formula, space group, system, experimental value, theory, remark, result
Ba3Fe2O6, I4/mmm, -, -, r2SCAN+U, -, S_vib at 50 K 22 J/(mol K); S_vib at 100 K 78 J/(mol K); S_vib at 200 K 190 J/(mol K); S_vib at 298 K 278 J/(mol K); S_vib at 600 K 453 J/(mol K); S_vib at 1000 K 590 J/(mol K)
C12H8MnN10, "P-1, No. 2", -, -, r2SCAN+rVV10, -, molar heat capacity at constant volume at 50 K 99 J/(mol K); molar heat capacity at constant volume at 100 K 183 J/(mol K); molar heat capacity at constant volume at 200 K 276 J/(mol K); molar heat capacity at constant volume at 298 K 350 J/(mol K); molar heat capacity at constant volume at 600 K 524 J/(mol K); molar heat capacity at constant volume at 1000 K 632 J/(mol K)
In-substituted CuSn (5 of 10 Sn sites), -, -, -, DFT (r2SCAN), -, relative formation volume -3.66 %; enthalpy of formation from the elements -0.0353 eV/atom; ΔE vs. competing phases 0.0041 eV/atom
Ba2AuGa3Sn4, "P-4m2, No. 115", -, -, DFT (r2SCAN), -, E above hull 39 meV/atom; cohesive energy (E_coh) 3.39 eV atom⁻¹; total DOS at the Fermi energy 0.30 per eV per atom; unenhanced Sommerfeld coefficient γ 7.1 mJ/(mol K²); ρ 7.11 g cm⁻³; formation energy E_f calculated with spin–orbit coupling (SOC) -0.484 eV atom⁻¹
Sc4Rh3Ag, "P4/mmm, No. 123", -, -, DFT (r2SCAN), -, E above hull 2 meV/atom; cohesive energy (E_coh) 5.28 eV atom⁻¹; total DOS at the Fermi energy 0.41 per eV per atom; unenhanced Sommerfeld coefficient γ 7.76 mJ/(mol K²); ρ 7.11 g cm⁻³
Pb4SnTe5, R-3m, -, -, "r2SCAN+rVV10, harmonic, at constant volume", -, "constant-volume heat capacity at 298 K (r2SCAN, harmonic approximation) 247 J/(mol K)"
YRhPdGe2, "I-4m2, No. 119", -, -, DFT (r2SCAN), -, E above hull 39 meV/atom; cohesive energy (E_coh) 5.14 eV atom⁻¹; total DOS at the Fermi energy 0.56 per eV per atom; unenhanced Sommerfeld coefficient γ 6.65 mJ/(mol K²); ρ 8.32 g cm⁻³
MgSnPSb, "I212121, No. 24", -, -, PET-OMAD-S (machine-learned potential), -, minimum optical phonon frequency ω_min at the Γ point (imaginary modes negative) 56.52 cm-1; mean linear thermal expansivity at 300 K 0.098 10⁻⁶/K; Gruneisen gamma at 300 K 0.010; Cp (300 K) 92.56 J/(mol K); S at 298.15 K 143.44 J/(mol K)
Sc2Ni3Rh3, "Pmmm, No. 47", -, -, DFT (r2SCAN), -, E above hull 55 meV/atom; cohesive energy (E_coh) 5.30 eV atom⁻¹; total DOS at the Fermi energy 0.78 per eV per atom; unenhanced Sommerfeld coefficient γ 14.72 mJ/(mol K²); ρ 8.68 g cm⁻³
L12 Pd3Sn, Pm-3m, +1.5% biaxial strain in the (111) plane, -, PBEsol+DMFT, -, Sommerfeld coefficient 1.416 mJ/(mol K²)
Sr2FePtO6, "P21/c, No. 14", -, -, r2SCAN+U, -, S_vib at 50 K 16 J/(mol K); S_vib at 100 K 62 J/(mol K); S_vib at 200 K 157 J/(mol K); S_vib at 298 K 232 J/(mol K); S_vib at 600 K 388 J/(mol K); S_vib at 1000 K 511 J/(mol K)
Pd8Si2Se, C2/m, -, -, DFT (r2SCAN), -, E above hull 25 meV/atom; cohesive energy (E_coh) 4.55 eV atom⁻¹; total DOS at the Fermi energy 0.32 per eV per atom; unenhanced Sommerfeld coefficient γ 8.4 mJ/(mol K²); ρ 9.91 g cm⁻³
ordered Mg0.5Zn0.5O, "Pmc21, No. 26", -, -, DFT (r2SCAN), -, volume V at T = 300 K 11.92 Å³/atom; theoretical density at a temperature of 300 K 4.24 g cm⁻³; B_static 136 GPa; bulk modulus at 0 K 132 GPa; bulk modulus at 300 K 132 GPa; Cp(300 K) 38.4 J/(mol K)
VPd2Au5, "Pbam, No. 55", -, -, DFT (r2SCAN), -, E above hull 0.0 meV/atom; cohesive energy (E_coh) 3.90 eV atom⁻¹; total DOS at the Fermi energy 0.33 per eV per atom; unenhanced Sommerfeld coefficient γ 6.16 mJ/(mol K²); ρ 15.68 g cm⁻³; formation energy E_f calculated with spin–orbit coupling (SOC) -0.161 eV atom⁻¹
CePuAl4, "F-43m, No. 216", -, -, DFT (r2SCAN), -, E above hull 0.0 meV/atom; cohesive energy (E_coh) 4.10 eV atom⁻¹; total DOS at the Fermi energy 0.70 per eV per atom; unenhanced Sommerfeld coefficient γ 9.96 mJ/(mol K²); ρ 6.67 g cm⁻³; formation energy E_f calculated with spin–orbit coupling (SOC) -0.498 eV atom⁻¹
Ti2NbMoSe8, Cm, -, -, PBEsol+DMFT, -, Sommerfeld coefficient 33.20 mJ/(mol K²)
HfRu2Ge, "Fm-3m, No. 225", -, -, DFT (r2SCAN), -, minimum optical phonon frequency ω_min at the Γ point (imaginary modes negative) 175.3 cm-1; mean linear thermal expansivity at 300 K 7.162 10⁻⁶/K; Gruneisen gamma at 300 K 1.947; Cp (300 K) 95.04 J/(mol K); S at 298.15 K 123.68 J/(mol K)
Y4BS3, Cmmm, -, -, DFT (r2SCAN), -, E above hull 9 meV/atom; cohesive energy (E_coh) 5.82 eV atom⁻¹; total DOS at the Fermi energy 0.25 per eV per atom; unenhanced Sommerfeld coefficient γ 4.72 mJ/(mol K²); ρ 4.58 g cm⁻³
ordered SnTe0.5Se0.25S0.25, "P2/m, No. 10", -, -, r2SCAN+rVV10, -, E above hull 50 meV/atom; cohesive energy (E_coh) 3.42 eV atom⁻¹; total DOS at the Fermi energy 0.004 per eV per atom; unenhanced Sommerfeld coefficient γ 0.02 mJ/(mol K²); ρ 6.14 g cm⁻³; formation energy E_f calculated with spin–orbit coupling (SOC) -0.330 eV atom⁻¹
Hg2CdTe2Se, "Cmc21, No. 36", -, -, "r2SCAN+rVV10, harmonic", -, "high-to-low edge ratio of the lowest-lying vibrational band gap at the r2SCAN level (1 if no gap opens) 1.09; r2SCAN-calculated energy of zero-point motion 17.7 meV/atom; S_vib(298 K, r2SCAN) 307.2 J/(mol K)"
ordered Co2Si0.5Ge0.5, "Imma, No. 74", -, -, PBEsol+DMFT, -, Sommerfeld coefficient 21.579 mJ/(mol K²)
VSnSe4, "C2/m, No. 12", "ultrathin sheet, 1 layer", -, PBEsol+DMFT, -, Sommerfeld coefficient 20.412 mJ/(mol K²)
CuFeSb, "P4/nmm, No. 129", -, -, PBEsol+DMFT, -, Sommerfeld coefficient 58.44 mJ/(mol K²)
HgCr2S4, Fd-3m, -, -, DFT (r2SCAN), -, molar heat capacity at constant volume at 50 K 33.6 J/(mol K); molar heat capacity at constant volume at 100 K 79.8 J/(mol K); molar heat capacity at constant volume at 200 K 135.8 J/(mol K); molar heat capacity at constant volume at 298 K 155.4 J/(mol K); molar heat capacity at constant volume at 600 K 169.4 J/(mol K); molar heat capacity at constant volume at 1000 K 172.9 J/(mol K)
amorphous Al21W58Zr21, -, -, -, DFT (r2SCAN), a learned potential made the glass, D(EF) 0.66 per eV per atom; Sommerfeld parameter γ without mass enhancement 1.8 ×10⁻⁴ k_B/K per atom
BaCa2Au9, "R-3m, No. 166", -, -, DFT (r2SCAN), -, E above hull 39 meV/atom; cohesive energy (E_coh) 3.68 eV atom⁻¹; total DOS at the Fermi energy 0.36 per eV per atom; unenhanced Sommerfeld coefficient γ 10.1 mJ/(mol K²); ρ 12.71 g cm⁻³; formation energy E_f calculated with spin–orbit coupling (SOC) -0.604 eV atom⁻¹
rhombohedral BaTiO3, R3m, -, "BaTiO3 (P4mm): standard entropy = 107.9 J/(mol K) (298 K); BaTiO3 (tetragonal perovskite, P4mm): heat capacity = 101 J/(mol K) (powder, 298 K, dynamic calorimetry); BaTiO3 (tetragonal, P4mm): linear thermal expansion coefficient = 15.7 10⁻⁶/K (single crystal, in the basal plane, 293 K)", DFT (r2SCAN), -, minimum optical phonon frequency ω_min at the Γ point (imaginary modes negative) 171.0 cm-1; linear thermal expansivity normal to the c-axis at 300 K 7.729 10⁻⁶/K; Cp (300 K) 101.20 J/(mol K); S at 298.15 K 104.90 J/(mol K)
Mn2CrGeS6, R3, -, -, DFT (r2SCAN), -, molar heat capacity at constant volume at 50 K 43 J/(mol K); molar heat capacity at constant volume at 100 K 127 J/(mol K); molar heat capacity at constant volume at 200 K 204 J/(mol K); molar heat capacity at constant volume at 298 K 227 J/(mol K); molar heat capacity at constant volume at 600 K 244 J/(mol K); molar heat capacity at constant volume at 1000 K 247 J/(mol K)
Rh2AsO6, "Pnnm, No. 58", -, -, DFT (r2SCAN), -, E above hull 13 meV/atom; cohesive energy (E_coh) 4.47 eV atom⁻¹; total DOS at the Fermi energy 0.41 per eV per atom; unenhanced Sommerfeld coefficient γ 8.73 mJ/(mol K²); ρ 6.66 g cm⁻³
η-carbide Mo3Co3C, -, -, -, DFT (r2SCAN), -, S_vib at 50 K 13.3 J/(mol K); S_vib at 100 K 56.7 J/(mol K); S_vib at 200 K 135.8 J/(mol K); S_vib at 298 K 193.2 J/(mol K); S_vib at 600 K 305.9 J/(mol K); S_vib at 1000 K 393.4 J/(mol K)
AgPdMoO5, "C2/c, No. 15", -, -, DFT (r2SCAN), -, E above hull 111 meV/atom; cohesive energy (E_coh) 4.51 eV atom⁻¹; total DOS at the Fermi energy 0.27 per eV per atom; unenhanced Sommerfeld coefficient γ 5.04 mJ/(mol K²); ρ 5.25 g cm⁻³
NbRh2Pd, "P4/mmm, No. 123", -, -, DFT (r2SCAN), -, E above hull 46 meV/atom; cohesive energy (E_coh) 5.84 eV atom⁻¹; total DOS at the Fermi energy 0.83 per eV per atom; unenhanced Sommerfeld coefficient γ 7.84 mJ/(mol K²); ρ 11.44 g cm⁻³